Mg2Sc2Ag3Zn [P-4m2, no. 115], Cd_Mg, x_Cd = 12.5%
functional: HSEsol
density of states within about 0.4 eV of the Fermi level: 0.466 states/eV per atom

CuZnCoFeS4 [P-4m2, no. 115]
functional: r2SCAN+rVV10
magnetic moment: 0.00 μB per atom

TaWS3Se [Pm, no. 6], freestanding sheet, 3-layer-thick film
functional: r2SCAN+D3(BJ)
cleavage energy: 0.50 J/m²

AgFeBrCl3 [P1, no. 1]
functional: r2SCAN+U+rVV10
Curie Weiss temperature: -31 K

HfS2 [P21/c]
functional: DFT-PBEsol
formation energy: -1.55 eV per atom

zinc-blende CdTe [F-43m, no. 216]
functional: hybrid DFT (HSE06)
computed least direct gap: 1.57 eV
computed band gap with spin-orbit coupling: 1.27 eV
computed least direct gap with spin-orbit coupling: 1.27 eV
experimental value: band gap 1.5 eV (single crystal, 300 K, photoacoustic absorption edge), band gap 1.45 eV (bulk)

amorphous Y/Al-doped Ta2O5 (14 cation % Y and 6 cation % Al)
functional: r2SCAN+rVV10
remark: a learned potential made the glass
Cahill-Pohl minimum thermal conductivity at 300 K: 0.77 W/(m K)
Cahill-Pohl minimum thermal conductivity at high temperature: 0.83 W/(m K)
longitudinal speed of sound: 4.09 km/s
transverse speed of sound: 2.22 km/s

KCuPaS3 [Cmcm, no. 63]
functional: DFT (r2SCAN)
quadrupole coupling size (Cu): 4.19 MHz
highest NQR line (Cu): 2.15 MHz

orthorhombic Ca2Si [Pnma, no. 62]
functional: r2SCAN with HSE06 band edges
p type limit above valence band: -0.33 eV
n type limit below conduction band: -0.64 eV

Ag2In2SeS3 [C2, no. 5], F_S, 2b lattice site, (x, y, z) = (0, 0.25, 0.5), growth limit where this defect forms most easily
functional: r2SCAN+rVV10 with HSE06 band edges
remark: further charges may be stable
formation energy with Fermi level at valence band top (charge +1): 0.34 eV
formation energy with Fermi level at valence band top (charge -1): 2.86 eV

CuSi2N3 [Cmc21]
functional: DFT (r2SCAN)
bulk modulus: 140 GPa

FeAu2 [I4/mmm, no. 139]
functional: DFT (r2SCAN)
bulk modulus: 148 GPa

a-Al2HfO5, Zr_Hf, site-averaged, EF = E_VBM, chemical potentials referenced to ω-Zr and hcp Hf
functional: DFT (r2SCAN)
remark: the same calculation in HSE06 failed its lab check; a learned potential made the glass
formation energy (charge +1): 0.06 eV
formation energy (charge 0): 0.18 eV
formation energy (charge -1): 4.61 eV

indium (101) on an indium fluoride (01-12) substrate
functional: r2SCAN+rVV10
shortest distance across: 2.30 Å
interface dipole: -1.09 eV

I-42m Zr3GeO8(103) on Im-3m Fe(110)
functional: r2SCAN+rVV10
remark: this method missed its lab check
static permittivity of the film's bulk crystal along the normal: 19.2
electronic permittivity of the film's bulk crystal along the normal: 4.68

TaTiMo2P4 [Pmm2, no. 25]
functional: r2SCAN+SOC
density of states within about 0.2 eV of the Fermi level: 0.332 states/eV per atom

BaAu2GeSe3S [P1, no. 1]
functional: r2SCAN+rVV10
mean on site force constant (Ba): 45 N/m
mean on site force constant (Au): 108 N/m
mean on site force constant (Ge): 217 N/m
mean on site force constant (Se): 127 N/m
mean on site force constant (S): 132 N/m

Zr2TaMo [P4mm, no. 99]
functional: DFT (r2SCAN)
plasma frequency: 5.04 eV
rms Fermi velocity: 3.98 ×10⁵ m/s
resistivity times mean free path: 8.29 ×10⁻¹⁶ Ω m²
lowest plasma frequency: 4.00 eV
highest plasma frequency: 5.49 eV
resistivity times mean free path along best axis: 6.82 ×10⁻¹⁶ Ω m²

PtSeS [P3m1, no. 156], Pt 4f7/2 core electrons
functional: hybrid DFT (HSE06)
binding energy from the valence band top: 72.18 eV

TlCuCrCl6 [C2, no. 5]
functional: r2SCAN+U+rVV10
electron mass (along b): 14 m_e
electron mass (at 2° from c): 36 m_e

SmPdSn [Pnma], (100) surface, ending in Sm over PdSn
functional: DFT (r2SCAN)
tensile surface stress averaged over directions: 0.7 N/m

Y6Ru5Cu [Cmmm]
functional: DFT (r2SCAN)
shear modulus: 46.3 GPa
Young's modulus: 122 GPa
Poisson ratio: 0.32
density: 7.75 g/cm³
hydrostatic bulk modulus: 111 GPa
universal anisotropy index: 0.21

YB6 [Pm-3m], Se substituting for B, 1 in 24
functional: DFT (r2SCAN)
remark: doubtful
substitution energy: 4.20 eV

Ti6NbRh5 [Immm]
functional: DFT (r2SCAN)
mean Bader charge (Ti): 1.35 e
mean Bader charge (Nb): -0.39 e
mean Bader charge (Rh): -1.54 e